DFT results

Task: estimate the DFT-r2SCAN result for intermetallic Zr5MnFe4 (space group P4/mmm).
Answer: compression modulus 110 GPa

In the lab, NbS (P-6m2) shows a volume of 15.55 Å³/atom (diffraction).
Q: What does GFN1-xTB (tight binding) give for NbS (space group P63/mmc) (started as wurtzite)?
A: The V/N is 21.0 Å³ per atom.

Task: estimate the DFT-r2SCAN result for intermetallic YFeAl5 (space group P4/mmm).
Answer: plasma frequency 2.66 eV, √⟨v_F²⟩ 4.07 ×10⁵ m/s, product of electrical resistivity ρ and carrier mean free path λ 30.0 ×10⁻¹⁶ Ω m², smallest principal plasma frequency 2.62 eV, ω_p,max 2.75 eV and ρλ along the most favorable axis 27.5 ×10⁻¹⁶ Ω m²

Task: estimate the DFT-r2SCAN result for intermetallic Y6Pt5Au (space group Cmmm).
Answer: colour parameter L* 73, a* value -2, b* 18 and CIELAB chroma C* 18

Measurements on OsB2 (orthorhombic, Pmmn) find a resistivity of 36 μΩ cm (ceramic, 300 K, four-probe ac resistivity) and an electron–phonon coupling constant of 0.41 (ceramic, by McMillan's formula, heat capacity and Tc).
Task: estimate the DFT-PBEsol result for ReB2-type osmium diboride.
Answer: min. optical phonon freq. at Γ (imag. as negative) 132.3 cm⁻¹, basal-plane ρ_e-ph at 300 K 59.40 μΩ-cm, c-axis electron-phonon resistivity at 300 K 26.46 μΩ-cm, electron-phonon coupling strength λ 0.623 and electron mean free path at 300 K 3.991 nm

Task: estimate the DFT-r2SCAN result for Gd3YC2Te2 (space group P3m1).
Answer: V/N 23.0 Å³ per atom

Q: What does r²SCAN+rVV10 give for the tetragonal BaHI (001)/tetragonal Sr4As2O (001) interface?
A: The work of interfacial separation is 0.420 J m⁻², the shortest interatomic distance across the interface is 3.26 angstrom and the interface dipole is 0.164 eV.

Task: estimate the MS1 result for intermetallic TiRhCoPb (space group R3m) (remark: doubtful: it includes the strain energy of another functional's geometry).
Answer: ΔE_f -0.38 eV per atom

Q: What does DFT-r2SCAN give for nickel platinum germanide (NiPt6Ge) (space group Fmmm)?
A: The magnetic moment at the Ni site is 0.80 Bohr magnetons.

Task: estimate the DFT-r2SCAN result for intermetallic NiPd6Al (space group Cmmm).
Answer: orbital-resolved DOS at E_F for Ni 3d (eV⁻¹ per Ni atom) 0.67, orbital-resolved DOS at E_F for Pd 4d (eV⁻¹ per Pd atom) 0.55 and orbital-resolved DOS at E_F for Al 3p (eV⁻¹ per Al atom) 0.18

Task: estimate the DFT-r2SCAN result for barium chromium tantalum sulfide (Ba2CrTaS6) (space group R-3m).
Answer: Θ_CW -148 K

Q: What does DFT-r2SCAN give for ordered Hg0.25Zn0.75S (space group P-43m)?
A: The modulus of rigidity is 27.9 GPa, the modulus of elasticity in tension is 74.2 GPa, the Poisson ratio is 0.33, the density is 5.18 g cm⁻³, the bulk modulus of elasticity is 73.0 GPa and the universal anisotropy is 0.84.

Q: What does r²SCAN+rVV10 give for Fm-3m Ar(110) on Fm-3m SrF2(110), fit 3?
A: The work of interfacial separation is 0.0744 J m⁻², the shortest interatomic distance across the interface is 3.47 angstrom and the interface dipole is -0.0919 eV.

Q: What does r²SCAN+rVV10 give for amorphous Sb34Se66?
A: The density is 5.155 g cm⁻³ and the formation energy E_f is -0.138 eV per atom.

Task: estimate the r²SCAN+rVV10 result for potassium sodium tin selenide (K3NaSn3Se8) (space group P4/nbm).
Answer: Bader volume averaged over K sites 21.3 Å3, Bader volume averaged over Na sites 10.3 Å3, Bader volume averaged over Sn sites 20.3 Å3 and Bader volume averaged over Se sites 38.5 Å3

Task: estimate the DFT-PBEsol result for intermetallic La2Ir5PtCd (space group Cm) (at 10 GPa).
Answer: V/N 17.9 Å³ per atom

Q: What does r²SCAN+rVV10 give for the triclinic HfZrO4 (001) [baddeleyite (001)]/orthorhombic SrCO3 (101) interface?
A: The work of interfacial separation is 1.02 J m⁻², the shortest interatomic distance across the interface is 2.24 angstrom and the interface dipole is 2.27 eV.

Task: estimate the DFT-r2SCAN result for the (001) face of GaNbO4 (gallium orthoniobate) (space group C2/m) (top layer 2 O, then Ga).
Answer: computed E_gap at the surface 3.77 eV

Q: What does DFT-r2SCAN give for intermetallic BaCu2Al3 (space group P6/mmm)?
A: The free-carrier plasma energy without interband screening is 4.91 eV, the smallest principal value of unscreened ħω_p is 4.70 eV, the lowest plasmon excitation energy is 11.90 eV, the −Re(ε)/Im(ε) at a wavelength of 633 nm is 0.36, the total solar absorptance of an opaque surface is 36 % and the luminous transmittance of a 10 nm thick film is 22 %.

Task: estimate the r²SCAN+rVV10 result for amorphous B37C31H32 (at.%, ρ = 2.208 g/cm³) (remark: a learned potential made the glass; the glass is under strong stress).
Answer: hydrostatic pressure 16.3 GPa

Task: estimate the r²SCAN shifted to the HSE06 gap result for TlPuO(AsO4) (space group C2/c).
Answer: energy at which direct absorption first reaches 1 per micrometre 3.16 eV, computed E_onset − E_g 0.39 eV, energy at which direct absorption first reaches 10 per micrometre 3.28 eV, optical absorption coefficient for vertical transitions at a wavelength of 589 nm 0.00 per μm and ideal solar conversion efficiency of a 0.5 micron thick PV cell without phonon-assisted absorption 2.9 %

Task: estimate the DFT-r2SCAN result for LaNiRhGaSn (space group P4/nmm).
Answer: DOS at E_F with SOC 0.67 per eV per atom

Task: estimate the r²SCAN+rVV10 result for strontium lanthanum antimonide (SrLa2Sb2) (space group P4/mbm).
Answer: worst-axis ρ_0λ 94.6 ×10⁻¹⁶ Ω m²

Task: estimate the r²SCAN with HSE06 band edges result for a film of Sr5Ge3 on 3C-SiC (001) (remark: this method failed its lab check).
Answer: Schottky barrier Φ_n 0.75 eV and Schottky barrier Φ_p 1.47 eV